Calculated properties

Formula  Symmetry  System  Theory  Remark  V/N [Å³/atom]  experiment
BaMg₂Sb₂  P3̄m1, trigonal  -  r²SCAN+rVV10  -  32  volume = 31.92 Å³/atom (diffraction)
Y₃Ga₂  P4/mbm, tetragonal  -  DFT-r2SCAN  -  25  -
Ba₃Rh  C2/m, monoclinic  -  r²SCAN+rVV10  -  48  -
SiO₂  Ia3̄d, cubic  -1.5% (111) biaxial strain  DFT-r2SCAN  -  17  unstrained SiO2 (P3221): volume = 12.57 Å³/atom (diffraction)
wurtzite-stannite Li₂CdGeS₄  -  -  optB88-vdW  -  21  volume = 21.10 Å³/atom (296 K, diffraction)
Mg₄InPSe₄  Pmc2₁, orthorhombic  -  r²SCAN+rVV10  -  26  -
CsAg₂MnBr₈  P1̄, triclinic  -  r²SCAN+U+rVV10  -  30  -
AgMg₂F₅  Cmmm, orthorhombic  -  DFT-HSE06  -  12  -
MgCrF₆  R3̄, rhombohedral  -  DFT-PBEsol  -  12  volume = 12.29 Å³/atom (diffraction)
MnNi2As  P4/mmm  -1.6% biaxial strain in the (001) plane  PET-OMat-S (machine-learned potential)  -  12  -
SrNiMn₂  R3m, rhombohedral  -  DFT-r2SCAN  not the ground state  23  -
SrCuGe  P6₃/mmc, hexagonal  -  DFT-r2SCAN  -  23  -
Sc₂Cd₂C  R3̄m, rhombohedral  -  DFT-r2SCAN  -  19  -
Cu₂PSe₄F  P1̄, triclinic  -  r²SCAN+rVV10  -  21  -
LiTaF₆  Fm3̄m, cubic  -  vdW-DF3-opt1  -  15  -
Ca₄MnF₁₀  R3̄m, rhombohedral  -  r²SCAN+U  -  13  -
MgCd₂S₂Te  P3m1, trigonal  under 1.5 GPa  HISS  -  27  -
Zr₅Pb₃  P6₃/mcm, hexagonal  -  r²SCAN0  -  23  volume = 23.04 Å³/atom (diffraction)
Sr2Bi2O2Se3  C2/m  -3% biaxial strain in the (001) plane  DFT-PBEsol  -  23  unstrained Sr2Bi2O2Se3 (P21/c): volume = 24.33 Å³/atom (295 K, diffraction)
RhAuCd₂In₂  P4/mmm, tetragonal  4/4 superlattice  DFT-r2SCAN  -  22  -
ilmenite-type ZnGeO₃  -  -  PET-MAD-S 1.6 (machine-learned potential)  -  10  -
Hf₃IrCu₂Al₃  P6̄2m, hexagonal  under 12 GPa  DFT-PBEsol  -  15  -
AgCuZnAl  P4mm, tetragonal  -  SCAN  -  14  -
Ti₂NbO₃  P6̄2m, hexagonal  -  r²SCAN+U  -  11  -